* hexagonal SmMgPd [P-62m, hexagonal]: r2SCAN meta-GGA electric field gradient (EFG) Vzz at magnesium nuclei 0.43 ×10²¹ V/m², asymmetry parameter η of the Mg EFG tensor 0.61, Mg quadrupolar coupling constant CQ (absolute value) 2.06 MHz, highest Mg NQR frequency 0.581 MHz
* triclinic Fe13O15 [P-1, triclinic]: r2SCAN+U net spin moment 0.0 μB per atom
* hexagonal ScNb6Sn6 [P6/mmm, hexagonal]: r2SCAN meta-GGA average volume per atom 21 Å^3/atom
* Pt3Al [Fm-3m]: r2SCAN meta-GGA D(E) averaged from about 0.2 eV below to about 0.2 eV above EF 0.532 states/eV per atom, average electron speed at the Fermi level 4.662 10⁵ m/s
* Ta (110)/brookite-structured TiO2 (110) interface: r2SCAN+rVV10 with HSE06 band edges ΦBn 0.27 eV
* RbY(TeO3)2 [Pnma]: r2SCAN meta-GGA occupation n_4p per Rb atom 6.0, Rb 4p-band center vs. VBM (occupied states) -8.82 eV, occupation n_4d per Y atom 1.2, Y 4d-band center vs. VBM (occupied states) -2.98 eV, occupation n_5s per Te atom 1.2, Te 5s-band center vs. VBM (occupied states) -8.05 eV
* α-B [R-3m]: AFQMC on cohesion (against r2SCAN) AFQMC correction to the cohesive energy -0.22 eV/atom
* tetragonal LaRh2AsP [P4/nmm, tetragonal]: r2SCAN meta-GGA N(EF) 0.55 per eV per atom
* monoclinic Ca2PtRhO6 [C2/m, monoclinic]: r2SCAN meta-GGA net spin moment 0.0 μB per atom
* SnTe [Fm-3m]: HSE06 hybrid DFT (remark: a coarse k-mesh leaves it low) ion-clamped dielectric constant 29.1; vs measured: electronic permittivity = 45
* monoclinic LaAlTa2O8 [P2, monoclinic]: MACE-MPA-0 (machine-learned potential) lowest Γ-point phonon frequency excluding acoustic modes (imaginary reported as negative) 32.15 cm⁻¹
* (100)-oriented orthorhombic HoWB4 surface [Pbam, orthorhombic], outermost layer B (out of HoWB), subsurface B, HoW (out of HoWB) and B: r2SCAN meta-GGA outward relaxation of surface B atoms relative to the slab center -0.25 Å
* tetragonal Zr2CuAu [P4mm, tetragonal]: r2SCAN meta-GGA elastic constant C11 180 GPa, elastic constant C12 94.6 GPa, elastic constant C13 109 GPa, elastic constant C33 193 GPa, elastic constant C44 65.6 GPa, elastic constant C66 66.3 GPa
* tetragonal Al2PuAmO6 [I-42m, tetragonal]: r2SCAN+U occupation n_3p per Al atom 0.6, EF-referenced center of mass of the occupied Al 3p partial DOS -6.31 eV, occupation n_6d per Pu atom 1.2, EF-referenced center of mass of the occupied Pu 6d partial DOS -5.17 eV, occupation n_5f per Pu atom 5.2, EF-referenced center of mass of the occupied Pu 5f partial DOS -1.25 eV
* triclinic Ca2CrP3 [P-1, triclinic], -3% biaxial strain parallel to (001), zero out-of-plane strain: SCAN+rVV10 D(E) averaged from about 0.4 eV below to about 0.4 eV above EF 0.383 states/eV per atom
* LaPt2Al [P63/mmc]: r2SCAN meta-GGA N(EF) 0.46 per eV per atom
* tetragonal Cd2PbSSeTe [I4mm, tetragonal]: r2SCAN meta-GGA average volume per atom 26 Å^3/atom
* (010)-oriented orthorhombic ordered Mg0.5Zn0.5S surface [Pna2_1, orthorhombic], outermost layer MgZnS2, subsurface MgZnS2, pattern: 1 of 2 that end so: r2SCAN meta-GGA surface formation energy 0.6 J m⁻²
* tetragonal Ge3O4 [P4_2/mbc, tetragonal], V(O), 8g site at (0.33, 0.83, 0.25), under growth conditions most favorable to the defect: r2SCAN with HSE06 band edges (remark: further charges may be stable) midgap formation energy 1.74 eV
* tetragonal RbAgC2 [P4/mmm, tetragonal], lattice parameters set to KAgC2 values: HSE06 hybrid DFT calculated direct gap Eg,dir 3.592 eV
* BiS [P-3m1]: r2SCAN+rVV10 total DOS at the Fermi energy calculated with SOC 0.08 per eV per atom
* Sc4TiN5 [I4/m]: r2SCAN meta-GGA E_form -2.1 eV/atom
* K3FeSe3 [P21/c]: r2SCAN+rVV10 elastic constant C11 36.9 GPa, elastic constant C12 11.8 GPa, elastic constant C13 18.6 GPa, elastic constant C22 28.4 GPa, elastic constant C23 12.0 GPa, elastic constant C33 38.5 GPa
* amorphous La0.5Sc0.5O0.91N0.39 on GaN: dielectric-dependent PBE0 (remark: a learned potential made the glass) calculated Eg (insulator) 3.601 eV
* tetragonal Ti4NiPd [P4/mmm, tetragonal]: HSE06 hybrid DFT lowest Γ-point phonon frequency excluding acoustic modes (imaginary reported as negative) 110.0 cm⁻¹
* SbP3O9 [C2221]: r2SCAN meta-GGA r2SCAN Eg w/o SOC 5.22 eV
* triclinic Cr2Se3 [P-1, triclinic]: r2SCAN meta-GGA E_form -0.8 eV/atom; vs measured: Cr2Se3 (γ): formation enthalpy = -246.7 kJ/mol (298.15 K, from Gibbs energy at 453 K and calorimetric entropies, electrochemical cell)
* wurtzite-stannite Cu2HgGeS4 [Pmn21]: r2SCAN meta-GGA cV(298 K) 0.345 kJ/(kg K)
* tetragonal GaAlN2 [I-42d, tetragonal]: r2SCAN meta-GGA high-frequency relative permittivity 4.80, vibrational part of the static dielectric constant 4.07, n 2.19, n_max − n_min 0.002, below-gap reflectance 0.139, optical polarizability 5.81 Å³ per formula unit; vs measured: Al0.5Ga0.5N (alloy, P63mc): electronic permittivity = 4.4 (film, in the basal plane, infrared ellipsometry)
* orthorhombic ZrRu6Ga5 [Cmmm, orthorhombic]: r2SCAN meta-GGA 4d-projected local density of states at the Fermi level per eV per zirconium atom 0.22, 4d-projected local density of states at the Fermi level per eV per ruthenium atom 1.32, 4s-projected local density of states at the Fermi level per eV per gallium atom 0.024, 4p-projected local density of states at the Fermi level per eV per gallium atom 0.16
* Ba2GaSnP [P21/m]: r2SCAN + spin-orbit coupling (remark: The undoped crystal's own electrons and holes change the coefficient by 10 μV/K or more up to 10¹⁹ per cm³ at 300 K, up to 10²⁰ at 600 K and up to 10²⁰ at 900 K, and the second set's often at heavier doping and lower temperature too. Those values hang on the gap, and on giving electrons and holes the same relaxation time. r2SCAN usually makes a gap too narrow. HSE06 gives these bands a gap of 0.25 eV) Seebeck coefficient S of the undoped material in its most conductive direction at 300 K 100 μV K⁻¹, Seebeck coefficient S of the undoped material in its most conductive direction at 600 K 86 μV K⁻¹, Seebeck coefficient S of the undoped material in its most conductive direction at 900 K 68 μV K⁻¹, intrinsic Seebeck coefficient along the second most conductive axis at 300 K -155 μV K⁻¹, intrinsic Seebeck coefficient along the second most conductive axis at 600 K -114 μV K⁻¹, intrinsic Seebeck coefficient along the second most conductive axis at 900 K -94 μV K⁻¹
* trigonal Hf2ZrSeTe5 [P3m1, trigonal], under 8 GPa: rVV10 lowest Γ-point phonon frequency excluding acoustic modes (imaginary reported as negative) 32.47 cm⁻¹